Calculated properties

At the r2SCAN+U level, triclinic V3Mo(PO4)6 (space group No. 1) shows a formation energy of -2.38 eV/atom.
According to r2SCAN, tetragonal FeRhPt2 (space group No. 139) has a formation energy of -0.23 eV/atom.
According to BEEF-vdW, orthorhombic TiVC (space group No. 31) has a formation energy of -0.56 eV/atom.
According to PBEsol, trigonal Ni2AuCuSn4 (space group No. 149) has a formation energy of -0.23 eV/atom.
According to HSE06, cubic CaY2O4 (space group No. 227) has a formation energy of -3.49 eV/atom.
According to MACE-MPA-0 (machine-learned potential), monoclinic La2Co2RhNi (space group No. 12) has a formation energy of -0.30 eV/atom.
According to r2SCAN, cubic Pd7Al (space group No. 225) has a formation energy of -0.32 eV/atom.
According to optPBE-vdW, InCu (space group P63/mmc) (remark: doubtful: it includes the strain energy of another functional's geometry) has a formation energy of 0.06 eV/atom.
According to r2SCAN+rVV10, rhombohedral Y2FeB (space group No. 160) has a formation energy of -0.13 eV/atom.
At the RPA@PBEsol level, tetragonal AgPtCuAl5 (space group No. 99) (remark: doubtful: it includes the strain energy of another functional's geometry) shows a formation energy of -0.28 eV/atom.
According to r2SCAN, orthorhombic CuF2 (space group No. 60) has a formation energy of -1.83 eV/atom. Measurements on CuF2 (P21/c) find a formation enthalpy of -543 kJ/mol (298 K).
At the r2SCAN level, TiRuAl2 (space group Fm-3m) shows a formation energy of -0.51 eV/atom.
At the rVV10 level, δ-NaAsSe2 shows a formation energy of -0.55 eV/atom.
According to r2SCAN+D3(BJ), trigonal Bi2STeF2 (space group No. 156) has a formation energy of -1.29 eV/atom.
At the r2SCAN+rVV10 level, hexagonal TlLuS2 (space group No. 194) shows a formation energy of -1.69 eV/atom.
At the r2SCAN+rVV10 level, monoclinic Na3HgAs (space group No. 11) shows a formation energy of -0.39 eV/atom.
At the r2SCAN level, tetragonal FeB (space group No. 141) shows a formation energy of -0.26 eV/atom. Measurements on FeB (Pnma) find a formation enthalpy of -71.2 kJ/mol (powder, 298 K).
At the r2SCAN+rVV10 level, orthorhombic K3InI4 (space group No. 65) shows a formation energy of -1.38 eV/atom.
At the HSE06 level, alpha-Zr2N2S shows a formation energy of -1.90 eV/atom.
According to r2SCAN+rVV10, monoclinic LaHfSe3 (space group No. 12) has a formation energy of -1.85 eV/atom.
According to r2SCAN, MgHf3Mo (space group P4/mmm) has a formation energy of 0.05 eV/atom.
According to r2SCAN, tetragonal Sr2NpO2N2 (space group No. 139) has a formation energy of -2.25 eV/atom.
At the optB88-vdW level, triclinic C10H10AgN2S8 (space group No. 2) shows a formation energy of -0.01 eV/atom.
According to r2SCAN+rVV10, orthorhombic KCdPuTe3 (space group No. 63) has a formation energy of -1.14 eV/atom.